DFT results

According to PET-OMAD-S (machine-learned potential), lead fluoride (No. 225) (external pressure of 15 GPa) has a volume per atom of 14.8 Å^3/atom. In the lab, PbF2 (Fm-3m) at ambient pressure shows a volume of 17.46 Å³/atom (diffraction).

At the PBE+D3 level, As3Se4I (No. 160) shows a volume per atom of 24.4 Å^3/atom.

According to DFT-r2SCAN, Na2LiNb3O9 (No. 158) has a volume per atom of 11.6 Å^3/atom.

At the DFT-r2SCAN level, celestine (strontium sulfate) (No. 62) shows a volume per atom of 12.8 Å^3/atom. In the lab, SrSO4 (Pnma) shows a volume of 12.78 Å³/atom (diffraction).

At the DFT-r2SCAN level, AlPO4 (P63) shows a volume per atom of 19.2 Å^3/atom. In experiments on AlPO4 (P3121), the volume is 12.89 Å³/atom (diffraction).

At the r²SCAN+rVV10 level, RbYSc2Se5 (No. 11) shows a volume per atom of 27.2 Å^3/atom.

According to r²SCAN+rVV10, RaHgSe2 (No. 26) has a volume per atom of 32.9 Å^3/atom.

At the r²SCAN+rVV10 level, MgAlAsTe (No. 156) shows a volume per atom of 24.6 Å^3/atom.